formula & space group & case & theory & mean atomic volume [Å³/atom] & experiment \\
\hline
cesium dibromochloride & Pmn2₁, no. 31 & - & r²SCAN+rVV10 & 36.0 & - \\
alpha-lithium oxide & - & ε_biax = -2% in the (001) plane & PBE & 8.2 & unstrained Li2O (Fm-3m): volume = 8.22 Å³/atom (diffraction) \\
antifluorite potassium selenide & - & under 4 GPa & PBEsol & 31.1 & K2Se (Fm-3m) at ambient pressure: volume = 37.69 Å³/atom (diffraction) \\
CaLuTe₂ & R-3m, no. 166 & - & r²SCAN+rVV10 & 29.0 & - \\
Tl₂MnVCl₆ & Fm-3m, no. 225 & - & r²SCAN+rVV10 & 24.1 & - \\
C15 ZrMo₂ & - & under 10 GPa & r2SCAN & 17.4 & ZrMo2 (Fd-3m) at ambient pressure: volume = 17.92 Å³/atom (diffraction) \\
antifluorite Li2Se & Fm-3m & +0.8% uniaxial strain along [001] & PBEsol & 17.6 & unstrained Li2Se (Fm-3m): volume = 18.05 Å³/atom (diffraction) \\
Hf3NbC4 & Pm-3m & at 16 GPa & r2SCAN & 11.5 & - \\
Hf9Zr4Fe23 & P31m & - & r2SCAN & 14.9 & - \\
LiSr₂NTe & P4/mmm, no. 123 & - & HSE06 & 23.6 & - \\
Sr₃Cu₂Zn₂P₄ & P-3m1, no. 164 & - & r²SCAN+rVV10 & 20.3 & - \\
CsO₃Br & R3m, no. 160 & - & PBEsol & 19.7 & - \\
Er₂MgCdGa₆ & Imm2, no. 44 & - & r2SCAN & 19.1 & - \\
Ru2Se3S & R-3 & - & r²SCAN+rVV10 & 16.9 & - \\
fcc silver & - & under 6 GPa & PBEsol & 15.9 & Ag (Fm-3m) at ambient pressure: volume = 17.05 Å³/atom (293 K, diffraction) \\
CaPbTi₂O₆ & R3, no. 146 & - & r2SCAN & 11.9 & - \\
δ′-LiAl₃ & Pm-3m, no. 221 & - & r2SCAN & 16.0 & - \\
Y2O2Se & P-3m1 & - & r2SCAN & 17.3 & - \\
MoAl₂ & P4/mmm, no. 123 & - & r2SCAN & 19.0 & - \\
Mg4SiGe & P4/mmm & -3% uniaxial strain along [100] & r²SCAN+D3(BJ) & 20.5 & - \\
metaarsenic acid & P-1, no. 2 & - & r²SCAN+rVV10 & 9.2 & - \\
NaBC₅ & Pm, no. 6 & - & r2SCAN & 11.0 & - \\
lanthanum hexaboride & Pm-3m, no. 221 & - & r2SCAN & 10.2 & volume = 10.26 Å³/atom (diffraction) \\
PuPtAs & P6₃/mmc, no. 194 & - & r2SCAN & 21.1 & - \\